{"formula": "In₂SrBa₄", "sg": "R3̄m", "xc": "r²SCAN", "nearest neighbours (Ba–In) [Å]": 3.52, "nearest neighbours (Ba–Sr) [Å]": 3.94}
{"formula": "Sr2Cu2Zn15", "sg": "R-3m", "xc": "r²SCAN", "states at the Fermi level [per eV per atom]": 0.33}
{"formula": "Al₅In₂As₄P₃", "sg": "R3m", "xc": "r²SCAN", "lowest optical phonon at the zone centre (negative if imaginary) [cm⁻¹]": 35.44, "mean electronic relative permittivity": 8.496, "long-wavelength refractive index (mean over directions)": 2.915}
{"formula": "AgCd2GaS4", "sg": "Pmn21", "xc": "r2SCAN + spin-orbit coupling", "undoped Seebeck coefficient (a, 900 K) [μV/K]": -787, "undoped Seebeck coefficient (b, 900 K) [μV/K]": -696, "undoped Seebeck coefficient (c, 900 K) [μV/K]": -763}
{"formula": "PbSc₄AsTe₂", "sg": "P2/m", "xc": "GGA-PBEsol", "bulk modulus [GPa]": 72}
{"formula": "glassy La₂₂.₆Hf₁₄.₅O₆₂.₉", "xc": "r2SCAN+rVV10", "remark": "a learned potential made the glass; this method failed its lab check; its conductivities tend to be low", "Allen-Feldman thermal conductivity at 300 K [W/(m K)]": 0.740, "thermal diffusivity at 300 K [mm²/s]": 0.333}
{"formula": "Pt₂SrAs₂", "sg": "Pbcn", "case": "temperature: 600, bands: hse06, carriers: electrons, doping: 19", "xc": "phonons at Γ and the response to a field (r2SCAN)", "static permittivity, as AMSET was given it": 21.7, "polar phonon's effective energy [meV]": 13}
{"formula": "LaGa₀.₂₅Cu₀.₇₅O₃", "sg": "R3̄c", "case": "chemically disordered alloy", "xc": "r²SCAN", "mean sizes of spin moments in atomic spheres (Cu) [μB]": 0.77}
{"formula": "Ge2VI6", "sg": "C2/m", "xc": "r2SCAN+U+rVV10", "mean field temperature [K]": 19, "Curie Weiss temperature [K]": 19, "magnon bandwidth [meV]": 7.3}
{"formula": "NaCl-type tin arsenide", "case": "(1 1 1) slab", "xc": "r²SCAN", "surface energy [J/m2]": 0.30}
{"formula": "Sr2SnS4", "sg": "Ama2", "xc": "G₀W₀@r2SCAN, before the exciton", "theoretical band gap by G0W0, before the exciton [eV]": 4.21}
{"formula": "Ni₆PdFe", "sg": "P4/mmm", "xc": "GGA-PBEsol", "elastic constant C44 [GPa]": 137.1, "Poisson's ratio (Hill average)": 0.307, "longitudinal speed of sound in a polycrystal [km/s]": 6.057, "transverse speed of sound in a polycrystal [km/s]": 3.196, "elastic Debye temperature [K]": 477.2}
{"formula": "Gd2SnI2", "sg": "P-3m1", "case": "at 300 K", "xc": "r2SCAN+rVV10", "median speed (heat carriers along the best direction) [km/s]": 1.1, "median lifetime (heat carriers along the best direction) [ps]": 23}
{"formula": "glassy GeAsTe (atomic ratio Ge:As:Te = 41:28:31)", "xc": "r2SCAN+rVV10", "remark": "a learned potential made the glass; this method failed its lab check; its conductivities tend to be low", "Allen-Feldman thermal conductivity (600 K) [W/(m K)]": 0.182}
{"formula": "Ti2VAuC", "sg": "P4/mmm", "xc": "r²SCAN", "log moment slope with log volume": 1.90, "hydrostatic bulk modulus [GPa]": 184}
{"formula": "C₁₂H₁₆CoN₂O₈", "sg": "Imm2", "expt.": "volume 8.90 Å³/atom (298 K, diffraction)", "xc": "r2SCAN+rVV10", "volume [Å³/atom]": 8.7}
{"formula": "CuAu-I ordered GaInAs₂", "case": "(C(As)–C(As)) defect complex, ordered alloy structure", "xc": "HSE", "binding energy (positive if they attract) (Fermi level at the valence band's top) [eV]": 1.49, "binding energy (positive if they attract) (Fermi level at mid-gap) [eV]": 0.24, "binding energy (positive if they attract) (Fermi level at the conduction band's bottom) [eV]": -0.32}
{"formula": "Au₂CuPd₂", "sg": "C2/m", "xc": "r²SCAN", "permittivity at 633 nm (ε1)": -8.2, "permittivity at 633 nm (ε2)": 16}
{"formula": "LaAg2Al2", "sg": "I4/mmm", "xc": "OFR2", "density of states within about 0.2 eV of the Fermi level [states/eV per atom]": 0.612}
{"formula": "Ag₅LaBa₂S₆", "sg": "C2/m", "case": "T = 300 K", "xc": "r²SCAN", "lattice thermal conductivity [W/(m K)]": 0.64, "isotopically pure lattice thermal conductivity [W/(m K)]": 0.64, "lattice thermal conductivity in 100 nm grains [W/(m K)]": 0.56, "lattice thermal diffusivity [mm²/s]": 0.39, "isochoric heat capacity [MJ/(m³ K)]": 1.65, "heat capacity weighted anharmonic linewidth percent of frequency": 7.3}
{"formula": "Zn₂HgMg₂Se₅", "sg": "I4̄m2", "case": "T = 300 K", "xc": "r2SCAN+rVV10", "lattice thermal conductivity [W/(m K)]": 2.4, "isotopically pure lattice thermal conductivity [W/(m K)]": 2.5, "lattice thermal conductivity in 100 nm grains [W/(m K)]": 1.9, "lattice thermal diffusivity [mm²/s]": 1.5, "isochoric heat capacity [MJ/(m³ K)]": 1.55, "heat capacity weighted anharmonic linewidth percent of frequency": 2.9}
{"formula": "Au₂Ho₇Te₂", "sg": "C2/m", "xc": "r²SCAN", "mean Bader basin volume (Ho) [Å³]": 21.1, "mean Bader basin volume (Au) [Å³]": 37.2, "mean Bader basin volume (Te) [Å³]": 38.5}
{"formula": "Ir₃Si₅", "sg": "P2₁/c", "case": "self-trapped electron polaron", "xc": "r²SCAN", "remark": "no self-trapped carrier was found", "trapping energy [eV]": 0.00}
{"formula": "TaTi₅C₃", "sg": "C2/m", "xc": "r²SCAN", "states at Fermi level with spin-orbit coupling [per eV per atom]": 0.53, "cohesive energy with spin-orbit coupling [eV/atom]": 6.68}
{"formula": "P63/mmc V2AlC(0001) on F-43m CdS(111)A", "xc": "r2SCAN+rVV10 with HSE06 band edges", "remark": "this method failed a lab check: a barrier's change between two metals on one substrate", "electron barrier [eV]": 0.285, "hole barrier [eV]": 1.82}
{"formula": "Rb3NbS4", "sg": "Pnma", "xc": "r2SCAN+rVV10 shifted to the HSE06 gap", "refractive index at long wavelengths": 2.05, "electronic permittivity": 4.18, "refractive index at 589 nm": 2.16, "birefringence at long wavelengths": 0.024, "birefringence at 589 nm": 0.029, "Abbe number": 12}
{"formula": "In₅Ru₂Hf₄", "sg": "P2/m", "xc": "r²SCAN", "unscreened plasma energy of free electrons [eV]": 3.31, "least unscreened plasma energy over polarisations [eV]": 2.59, "lowest plasmon [eV]": 13.61, "plasmonic quality −ε1/ε2 at 633 nm": 0.00, "sunlight absorbed by an opaque piece [%]": 42, "daylight through a 10 nm film [%]": 22}
{"formula": "Mg₈Bi₂Te₅", "sg": "P3m1", "xc": "HSE", "theoretical band gap [eV]": 0.86}
{"formula": "Ba2Zn4Ge3Si", "sg": "P-4m2", "xc": "r²SCAN", "interband ε2 (0.5 eV)": 45, "interband ε2 (0.75 eV)": 22, "interband ε2 (1 eV)": 13, "interband ε2 (1.25 eV)": 7.5, "interband ε2 (1.5 eV)": 8.2, "interband ε2 (2 eV)": 19}
{"formula": "AlNiY₃S₇", "sg": "P6₃", "case": "double counting: fixed, bands: r2scan, kelvin: 600", "xc": "r2SCAN+DMFT at 600 K with a fixed double counting", "magnetic ions' share of the states at the poorer edge of the gap by DMFT, taken as 0 if there is no gap or a wide band sets it [%]": 0.00}
{"formula": "PdSc₂Si", "sg": "Amm2", "xc": "r²SCAN", "resistivity times mean free path along worst axis [×10⁻¹⁶ Ω m²]": 52.0}
{"formula": "CH₄EuNaO₇P₂", "sg": "P2₁/c", "xc": "r2SCAN+rVV10", "effective density of valence states at 300 K [per cm³]": 1.1e+21, "distance to the next valence band of its spin [eV]": 0.00, "distance to the valence top of the other spin [eV]": 0.11}